Computed values

PET-OMAD-S (machine-learned potential) run on rhombohedral NaInO2 (sodium indate) (R-3m) finished: absolute entropy at 298.15 K = 89.32 J/(mol K)
DFT (PBEsol) run on α-aluminium hydride (AlH3) finished: absolute entropy at 298.15 K = 30.888 J/(mol K) [measured: standard entropy 30 J/(mol K) (hexagonal, 298.15 K)]
PET-OMAD-S (machine-learned potential) run on rhombohedral NaScSe2 (R-3m) finished: absolute entropy at 298.15 K = 141.40 J/(mol K)
DFT (PBEsol) run on hexagonal AgAsBa (P63/mmc) finished: absolute entropy at 298.15 K = 134.34 J/(mol K)
DFT (PBEsol) run on trigonal GaHSnSr (P3m1) finished: absolute entropy at 298.15 K = 126.88 J/(mol K)
DFT (PBEsol) run on tetragonal HgK2O2 (I4/mmm) finished: absolute entropy at 298.15 K = 172.95 J/(mol K)
DFT (PBEsol) run on wurtzite boron monophosphide (BP) finished: absolute entropy at 298.15 K = 20.08 J/(mol K) [measured: BP (cubic, F-43m): standard entropy 6.4 cal/(mol K) (298 K)]
PET-OMAD-S (machine-learned potential) run on TiAl (I41/amd) finished: absolute entropy at 298.15 K = 50.32 J/(mol K) [measured: TiAl (P4/mmm): standard entropy 12.5 cal/(mol K) (298 K)]
DFT (PBEsol) run on delta-tungsten monocarbide (WC) finished: absolute entropy at 298.15 K = 31.54 J/(mol K) [measured: standard entropy 32.091 J/(mol K) (298 K)]
PET-OMAD-S (machine-learned potential) run on β-Li3N (P63/mmc) finished: absolute entropy at 298.15 K = 56.72 J/(mol K) [measured: Li3N (hexagonal, P6/mmm): standard entropy 62.6 J/(mol K) (298 K)]
DFT (PBEsol) run on MgCdSe2 (R-3m) finished: absolute entropy at 298.15 K = 157.48 J/(mol K)
PET-OMAD-S (machine-learned potential) run on 4H-metallic silver (Ag) (P63/mmc) finished: absolute entropy at 298.15 K = 40.91 J/(mol K) [measured: Ag (cubic, Fm-3m): standard entropy 43 J/(mol K) (298 K)]
PET-OMAD-S (machine-learned potential) run on hexagonal NiRu3 (P-6m2) finished: absolute entropy at 298.15 K = 112.12 J/(mol K)
DFT (PBEsol) run on trigonal C2HfSi (P3m1) finished: absolute entropy at 298.15 K = 68.48 J/(mol K)
DFT (PBEsol) run on CaAl2Si2-type As2BaMg2 (P-3m1) finished: absolute entropy at 298.15 K = 171.95 J/(mol K)
DFT (PBEsol) run on tetragonal CdKP (P4/nmm) finished: absolute entropy at 298.15 K = 114.24 J/(mol K)
DFT (PBEsol) run on 3R-copper indium oxide (CuInO2) finished: absolute entropy at 298.15 K = 97.24 J/(mol K)
PET-OMAD-S (machine-learned potential) run on hexagonal KSbSn (P63mc) finished: absolute entropy at 298.15 K = 141.75 J/(mol K)
PET-OMAD-S (machine-learned potential) run on rhombohedral Al2NP (R-3m) finished: absolute entropy at 298.15 K = 77.12 J/(mol K)
PET-OMAD-S (machine-learned potential) run on tetragonal Al3Cu (P4/mmm) finished: absolute entropy at 298.15 K = 115.84 J/(mol K)
DFT (PBEsol) run on NiAs-type PtSn finished: absolute entropy at 298.15 K = 83.54 J/(mol K)
PET-OMAD-S (machine-learned potential) run on hcp rhenium (Re) finished: absolute entropy at 298.15 K = 37.78 J/(mol K) [measured: standard entropy 8.887 cal/(mol K) (hexagonal close-packed, 298.16 K)]
DFT (PBEsol) run on CaCd2Sb2 (P-3m1) finished: absolute entropy at 298.15 K = 225.75 J/(mol K)
DFT (PBEsol) run on Ag3Sn (Pm-3m) (remark: doubtful) finished: absolute entropy at 298.15 K = 184.68 J/(mol K) [measured: Ag3Sn (Pmmn): standard entropy 187.5 J/(mol K) (298.15 K, solid-state EMF at 327-427 K)]